Q: What does fully quasi-harmonic phonons in HSE06 (with r2SCAN's k-mesh correction) give for Mg4B6O13 in I-43m?
A: The directionally averaged coefficient of linear thermal expansion at 300 K from HSE06 within the full quasiharmonic approximation is 3.1 ppm/K.

Q: What does GFN1-xTB (tight binding) give for Te substituting for Se (site 6 of 6) in TiMo2Se6 in P3m1 (1 in 24) (remark: doubtful: it relaxed to a cell whose proportions differ from the given one's by over 8%)?
A: The electronic density of states near the Fermi level (within about 0.4 eV) is 0.470 states/eV per atom.

Experiment gives Th2S3 (Pnma) a = 10.99, b = 3.96, c = 10.85 Å (diffraction, on the paper's own axes).
Task: estimate the DFT-PBEsol result for Th2S3 in Pnma.
Answer: unit-cell parameter a 10.783 Å, unit-cell parameter b 3.901 Å and c-axis lattice parameter 10.651 Å

Experimentally, PdTe2 (P-3m1) has a resistivity of 23 μΩ cm (single crystal, 295 K, electrical transport).
Q: What does DFT-r2SCAN give for PdTe2 (palladium ditelluride) in P-3m1?
A: The electrical resistivity at 300 K is 23 μΩ·cm.